Computed values

| Compound | Space group | System | Method | Result | measured |
|---|---|---|---|---|---|
| WC-type HfS | P-6m2 | - | PET-OMAD-S (machine-learned potential) | shear modulus (VRH average) 105.9 GPa; Young's modulus (Voigt–Reuss–Hill average) 259.6 GPa; elastic modulus C11 256.9 GPa; elastic modulus C12 89.35 GPa; elastic modulus C13 103.8 GPa; elastic modulus C33 322.6 GPa | - |
| cubic AlP | - | - | DFT-PBEsol | mean phonon thermal conductivity κ_ph at a temperature of 300 K 85.21 W m-1 K-1; isotopically pure lattice thermal conductivity κ_pure at 300 K, averaged over x, y and z 85.21 W m-1 K-1 | thermal conductivity 92 W/(m K) (sphalerite, 300 K) |
| Mn2FeB2O6 | Pnnm, No. 58 | - | PBE+U | E_f -2.35 eV atom⁻¹ | - |
| WS2 | Pm, No. 6 | - | DFT-PBE | cell volume per atom 21.6 Å³/atom | WS2 (R3m): volume 17.74 Å³/atom (diffraction) |
| Na4I3F | Pm-3m, No. 221 | - | DFT-PBEsol | cell volume per atom 29.5 Å³/atom | - |
| Cs2TlSbI6 | Fm-3m | - | r²SCAN+rVV10, averaged at 300 K | direction-averaged hole mass 0.09 m0 | - |
| Na4BeP2 | R-3m, No. 166 | - | DFT-HSE06 | calculated bandgap 1.67 eV | - |
| Bi2Se3 | C2/c, No. 15 | - | r²SCAN+rVV10 | E_f -0.37 eV atom⁻¹ | Bi2Se3 (R-3m): formation enthalpy -33.9 kcal/mol (298 K, vapour pressure) |
| rock-salt BaS | Fm-3m | at 1 GPa | DFT (LDA) | ν_H 0.282; longitudinal acoustic velocity (polycrystalline average) 4.492 km s⁻¹; polycrystalline transverse sound velocity 2.475 km s⁻¹; Debye temperature Θ_D from the average sound velocity 263.0 K | - |
| LiNiH3 | Pm-3m, No. 221 | - | DFT-r2SCAN | minimum over directions of the r2SCAN phonon-limited resistivity ρ at 300 K 3.60 μΩ cm; r2SCAN electrical resistivity anisotropy ratio (max/min) 1; resistivity due to phonon scattering at 77 K, calculated with Ziman's formula 0.12 μΩ cm; temperature coefficient of resistivity (TCR) due to electron-phonon scattering at 300 K, calculated with r2SCAN 0.67 % per K; Drude momentum relaxation time at T = 300 K calculated with r²SCAN 34.6 fs; r2SCAN plasma frequency 6.27 eV | - |
| ordered Hf0.5Ti0.5Fe2 | F-43m, No. 216 | - | DFT-r2SCAN | net magnetic moment μ 1.19 μB/atom | - |
| Ti2CSn | P63/mmc, No. 194 | same cell size and shape as Ti2CGe | DFT-PBEsol | ab-plane electron-phonon resistivity at 300 K 8.013 μΩ cm; phonon-limited resistivity along the c axis at 300 K 14.68 μΩ cm; total EPC strength λ 0.214; electron mean free path (EMFP) at 300 K 14.11 nm | - |
| YPtSi | Pnma, No. 62 | - | DFT-r2SCAN | solar-weighted absorptance of a planar surface 49 %; −Re(ε)/Im(ε) at a wavelength of 633 nm 0.00; reflectivity at 633 nm 44 %; light transmittance τ_v of a layer of thickness 10 nm under daylight illumination 35 % | - |
| VTcI6 | P42/m, No. 84 | - | r²SCAN+rVV10 | maximum local magnetic moment 2.38 μ_B; magnetic polarization J 0.00 T; energy change from FM to the most stable non-FM ordering -162 meV per magnetic atom | - |
| RbCuTa2Te5 | P21/m, No. 11 | - | DFT-r2SCAN | volumetric mass density 6.82 g/cm3; crystal binding energy relative to isolated atoms 4.05 eV atom⁻¹; electronic DOS g(E_F) 0.14 per eV per atom | - |
| NiF2 | P-31m | - | r²SCAN+rVV10 | net magnetic moment μ 0.22 μB/atom | - |
| Lu2CI2 | R-3m, No. 166 | - | DFT-r2SCAN | electronic contribution to the dielectric constant from r2SCAN 7.67 | - |
| spinel LiCrGeO4 | Imma, No. 74 | - | DFT-HSE06 | calculated bandgap 4.47 eV | - |
| Ce2N2S | P-3m1, No. 164 | temperature: 300 | Boltzmann equation in r²SCAN | mean phonon thermal conductivity at 300 K calculated with the r2SCAN functional 14.5 W m-1 K-1 | - |
| Tl2SiP2 | Ibam | - | r²SCAN+rVV10 | cell volume per atom 25.0 Å³/atom | - |
| AgRh3 | Pm-3m | - | DFT-PBEsol | shear modulus (VRH average) 96.75 GPa; Young's modulus (Voigt–Reuss–Hill average) 255.4 GPa; Γ-point frequency of the computational cell's topmost phonon branch 230.7 1/cm; alloy formation energy referenced to the Fm-3m phases of rhodium and silver 298.3 meV per atom; ν_H 0.320; longitudinal acoustic velocity (polycrystalline average) 5.484 km s⁻¹ | - |
| rock-salt CsH | Fm-3m, No. 225 | - | DFT-PBEsol | bulk modulus B_0 10 GPa | bulk modulus 8 GPa (powder, high-pressure X-ray diffraction) |
| GaAlN2 | R-3m | - | DFT-PBEsol | lowest optical-branch frequency at the BZ center (negative for an imaginary mode) 194.6 1/cm; mean phonon thermal conductivity κ_ph at a temperature of 300 K 17.95 W m-1 K-1; lattice thermal conductivity perpendicular to the c axis at 300 K 17.93 W m-1 K-1; isotopically pure lattice thermal conductivity κ_pure at 300 K, averaged over x, y and z 18.06 W m-1 K-1 | - |
| NaGdO2 | R-3m | - | DFT-PBE | maximum local magnetic moment 6.79 μ_B; magnetic polarization J 0.00 T; energy change from FM to the most stable non-FM ordering -9 meV per magnetic atom | - |